Simulation summary

CaCrRhP2 (space group I-4m2)
functional: DFT (r2SCAN)
modulus of rigidity: 76.7 GPa
Young's modulus: 187 GPa
Poisson's ratio (μ): 0.22
density: 5.37 g/cm3
K: 111 GPa
Ranganathan–Ostoja-Starzewski anisotropy index: 0.11

MgPtTeO6 (space group P42nm)
functional: DFT (r2SCAN)
modulus of rigidity: 94.2 GPa
Young's modulus: 244 GPa
Poisson's ratio (μ): 0.30
density: 7.52 g/cm3
K: 197 GPa
Ranganathan–Ostoja-Starzewski anisotropy index: 2.8

AcTe (space group Pm-3m)
functional: DFT (r2SCAN)
modulus of rigidity: 32 GPa
Young's modulus: 81 GPa

Sc2Ru4SnTe (space group P4/mmm)
functional: DFT (r2SCAN)
modulus of rigidity: 109 GPa
Young's modulus: 275 GPa

TaSi2 (space group I4/mmm)
functional: DFT (r2SCAN)
modulus of rigidity: 154 GPa
Young's modulus: 364 GPa
Poisson's ratio (μ): 0.18
density: 9.05 g/cm3
K: 191 GPa
Ranganathan–Ostoja-Starzewski anisotropy index: 0.97
observed: TaSi2 (P6422): shear modulus 151 GPa (295 K, resonant ultrasound spectroscopy), Young's modulus 359 GPa (295 K, resonant ultrasound spectroscopy), Poisson's ratio 0.19 (295 K, resonant ultrasound spectroscopy), bulk modulus 192.5 GPa (295 K, resonant ultrasound spectroscopy); TaSi2 (hexagonal, P6222): density 9.14 g/cm³ (theoretical density)

Sm5Pt2Te2 (space group Cmce)
functional: DFT (r2SCAN)
modulus of rigidity: 24 GPa
Young's modulus: 65 GPa

Ti2VIn (space group P4/mmm)
functional: DFT (r2SCAN)
modulus of rigidity: 46 GPa

Sc2In2S (space group R-3m)
functional: DFT (r2SCAN)
modulus of rigidity: 27 GPa
Young's modulus: 73 GPa

AgSbTe (space group C2/m)
functional: r2SCAN+rVV10
modulus of rigidity: 14.9 GPa
Young's modulus: 40.8 GPa
Poisson's ratio (μ): 0.37
density: 7.43 g/cm3
K: 51.5 GPa
Ranganathan–Ostoja-Starzewski anisotropy index: 6.0

Sc2Ni6Ga (space group C2/m)
functional: DFT (r2SCAN)
modulus of rigidity: 50.3 GPa
Young's modulus: 136 GPa
Poisson's ratio (μ): 0.35
density: 7.14 g/cm3
K: 154 GPa
Ranganathan–Ostoja-Starzewski anisotropy index: 0.85

WAl5 (space group P6322)
functional: DFT (r2SCAN)
modulus of rigidity: 111 GPa
Young's modulus: 264 GPa
Poisson's ratio (μ): 0.19
density: 5.84 g/cm3
K: 140 GPa
Ranganathan–Ostoja-Starzewski anisotropy index: 0.04
observed: WAl5 (δ, hexagonal MoAl5-type): density 5.71 g/cm³ (X-ray)

BaSrGeO4 (space group P212121)
functional: DFT (r2SCAN)
modulus of rigidity: 43.7 GPa
Young's modulus: 111 GPa
Poisson's ratio (μ): 0.27
density: 5.47 g/cm3
K: 79.3 GPa
Ranganathan–Ostoja-Starzewski anisotropy index: 0.16

HoAlTeO6 (space group P312)
functional: r2SCAN+rVV10
modulus of rigidity: 91 GPa
Young's modulus: 233 GPa

LiC6 (space group P6/mmm)
functional: r2SCAN+rVV10
modulus of rigidity: 130 GPa
Young's modulus: 310 GPa

Be2HfF8 (space group P4/nnc)
functional: DFT (r2SCAN)
modulus of rigidity: 41 GPa
Young's modulus: 99 GPa

LaRhAl4 (space group Pmma)
functional: DFT (r2SCAN)
modulus of rigidity: 58.3 GPa
Young's modulus: 145 GPa
Poisson's ratio (μ): 0.24
density: 5.06 g/cm3
K: 93.4 GPa
Ranganathan–Ostoja-Starzewski anisotropy index: 0.32